{"compound": "PdInSn", "space_group": "P4mm", "system": "at 4 GPa", "method": "DFT (PBEsol)", "remark": "doubtful", "DOS near E_F (about ±0.2 eV) [states/eV per atom]": 0.432}
{"compound": "Ag₄TeS₅", "space_group": "I4/m", "method": "DFT (r2SCAN)", "formation energy per atom [eV per atom]": 0.0}
{"compound": "MgB₂C", "space_group": "Amm2", "system": "(1 1 0)-oriented surface", "method": "DFT (r2SCAN)", "surface energy γ [J/m^2]": 1.6}
{"compound": "BaYb₂Se₄", "space_group": "Pnma", "method": "hybrid DFT (HSE06)", "magnitude of the largest Yb magnetic moment within atomic spheres [Bohr magnetons]": 0.96}
{"compound": "Ga2Au2Sn", "space_group": "P3m1", "method": "MACE-MPA-0 (machine-learned potential)", "cell volume per atom [Å3/atom]": 22}
{"compound": "Cu₂AlGaTe₄", "space_group": "Pc", "method": "hybrid DFT (HSE06)", "computed minimum direct band gap [eV]": 1.522, "experimental value": "Cu2AlGaTe4 (alloy, I-42d): band gap = 1.45 eV (nanostructure)"}
{"compound": "anhydrite (CaSO₄)", "system": "sodium-on-calcium substitution (Na_Ca)", "method": "r²SCAN with HSE06 band edges", "remark": "further charges may be stable", "ZPL energy for electron capture by the 0 charge state [eV]": 6.39, "d_FC (electron capture, initial charge state 0) [eV]": 1.38, "average vibrational quantum for electron capture by a centre of charge 0 [meV]": 80, "lower bound on the HR factor for electron capture at charge 0": 17.3, "classical CC-diagram barrier to nonradiative electron trapping by a defect of charge 0 [eV]": 4.53, "photoluminescence peak energy for radiative recombination of a conduction-band electron with the defect in charge state 0 [eV]": 5.00}
{"compound": "Ba6AuAs", "space_group": "P-31c", "method": "DFT (r2SCAN)", "total DOS at the Fermi energy calculated with SOC [per eV per atom]": 0.42}
{"compound": "Sn2Cd2SeTe3", "space_group": "I4/mmm", "method": "hybrid DFT (HSE06)", "DOS near E_F (about ±0.2 eV) [states/eV per atom]": 0.156}
{"compound": "SnSi₃", "space_group": "Pmmn", "system": "-1.5% biaxial strain in the (010) plane", "method": "DFT-LDA", "elastic strain energy [meV/atom]": 5.492, "mean in-plane stress (negative in compression) [GPa]": -2.538}
{"compound": "Ba₂SrMgO", "space_group": "P4/mmm", "system": "neutral vacancy on the oxygen sublattice (V_O), 30-atom cell", "method": "DFT-LDA", "DOS near E_F (about ±0.4 eV) [states/eV per atom]": 0.821}
{"compound": "BaMgAsF", "space_group": "P4/nmm", "system": "hydrogen interstitial defect (Hᵢ), in the growth that favours it most", "method": "r²SCAN with HSE06 band edges", "defect formation energy E^f for a mid-gap Fermi level [eV]": 1.57}